Calculations on parascandolaite (KMgF₃) (pressurized to 3 GPa) with GW (G₀W₀@PBE) yield a calculated smallest direct gap of 12.05 eV. With PBE0@PBE, we obtain for PbCdSe2 (R-3m) a calculated smallest direct gap of 1.655 eV. With hybrid DFT (HSE06), we obtain for ScInN2 (R3m) a calculated smallest direct gap of 2.365 eV. With DFT (PBEsol), we obtain for NaLiS₂(010) (C2/m, monoclinic) (9.2 Å thick film) a calculated smallest direct gap of 1.509 eV. Calculations on MgPb₄Se₂Te₃ (I4̄m2, tetragonal) with hybrid DFT (HSE06) yield a calculated smallest direct gap of 1.149 eV. Calculations on InAlSb₂ (I4̄2d, tetragonal) ((001) biaxial strain, ε = +3%) with hybrid DFT (HSE06) yield a calculated smallest direct gap of 0.801 eV. With DFT (LDA), we obtain for HgMgTe₂(112̄0) (R3m, rhombohedral) (9.2 Å thick film) a calculated smallest direct gap of 1.225 eV. Experimentally, BP (F-43m) has a smallest direct gap of 4.25 eV (film, photo- and electroreflectance). Calculations on cubic BP(110) (6.4 Å thick film) with SCAN yield a calculated smallest direct gap of 1.802 eV.